crystal, symmetry, method, volume [Å³/atom], measured
rock-salt NaBr, Fm-3m, r2SCANh, 25.9, volume 26.64 Å³/atom (diffraction)